Simulation summary

At the a Pourbaix diagram (r²SCAN+U, with tabulated energies of ions and oxides) level, Mn$_2$Nb$_2$O$_9$ (C2/m, No. 12) shows a max. dissolved or volatilized atom fraction (O and H not counted, pH 0, E = 1.23 to 1.8 V) of 50 % and a largest thermodynamic driving force for aqueous decomposition at pH 0 over the 1.23 to 1.8 V potential window of 0.16 eV atom⁻¹.